Calculated properties

We ran r2SCAN on Ag2Ga2TeS3 in C2 and found that its bulk over shear modulus is 3.21, its longitudinal sound speed is 4.04 km/s, its transverse sound speed is 1.90 km/s, its mean sound speed is 2.13 km/s, its Debye temperature is 222 K and its minimum lattice thermal conductivity is 0.53 W/(m K).
We ran HSE06 + SOC on the Al0.375Ga0.625As0.4375P0.5625/GaP0.4375As0.5625 heterojunction, strained to GaP0.4375As0.5625 (001) and found that its electron barrier from the first layer into the second is 0.187 eV, its hole barrier from the first layer into the second is -0.271 eV, its calculated first layer's gap is 2.008 eV and its calculated second layer's gap is 1.924 eV.
We ran PBEsol on LaP5 in P21/m (remark: doubtful: this method may have relaxed the cell to another structure than the given one) and found that its lattice constant a is 4.638 Å, its lattice constant b is 9.617 Å, its lattice constant c is 5.640 Å and its β of the conventional cell is 109.1 °. In the lab, LaP5 (P21/m) shows a = 4.885, b = 9.673, c = 5.577 Å (diffraction, on the paper's own axes).
We ran r2SCAN on Ba2YMn3O7 in Pmmm and found that its bulk modulus is 130 GPa.
We ran r2SCAN on VTe2 in P-3m1 and found that its share of sunlight that a flat surface absorbs is 53 %, its transmittance of daylight through a film 10 nm thick is 40 %, its plasmonic quality −ε1/ε2 at 633 nm is 0.00, its reflectance at 633 nm is 43 %, its mean ε2 of the transitions between bands from 800 to 2500 nm is 27.3 and its mean absorption of a small sphere in water from 700 to 1350 nm is 6.8 μm² per μm³.
We ran HSE06 + SOC on holes in Tl3TaS4 in I-43m and found that its Seebeck coefficient at 300 K (doping 1e+18 per cm³) is 680 μV/K, its Seebeck coefficient at 300 K (doping 1e+19 per cm³) is 482 μV/K, its Seebeck coefficient at 300 K (doping 1e+20 per cm³) is 286 μV/K and its Seebeck coefficient at 300 K (doping 1e+21 per cm³) is 109 μV/K.
We ran HSE06 + SOC on holes in BaSiO3 in R-3m and found that its highest power factor over relaxation time (300 K) is 5.1 ×10¹⁰ W/(m K² s), its highest power factor over relaxation time (600 K) is 12 ×10¹⁰ W/(m K² s) and its highest power factor over relaxation time (900 K) is 17 ×10¹⁰ W/(m K² s).
When BaCaPt2Ga4 in Amm2 is calculated with r2SCAN, the resistivity times mean free path along worst axis is 21.9 ×10⁻¹⁶ Ω m².
When Tl2CuAsO4 in P21/c is calculated with r²SCAN+U, the formation energy is -1.16 eV per atom.
When C on O's site in IrV3O9 in C2/c (site 8f at 0.1 0.39 0.91, in the growth that favours it most) is calculated with r²SCAN with HSE06 band edges (remark: further charges may be stable), the formation energy with Fermi level at valence band top (charge +2) is 4.59 eV, the formation energy with Fermi level at valence band top (charge +1) is 4.69 eV, the formation energy with Fermi level at valence band top (charge 0) is 5.52 eV and the formation energy with Fermi level at valence band top (charge -1) is 7.19 eV.
We ran r2SCAN on chalcopyrite BeGeAs2 and found that its energy above hull is 0.0 meV/atom, its cohesive energy is 3.60 eV/atom and its density is 4.86 g/cm³.
When W2MoTe6 in P3m1 is calculated with r²SCAN shifted to the HSE06 gap + SOC, the refractive index at 589 nm (across c) is 4.72 and the refractive index at 589 nm (along c) is 3.71.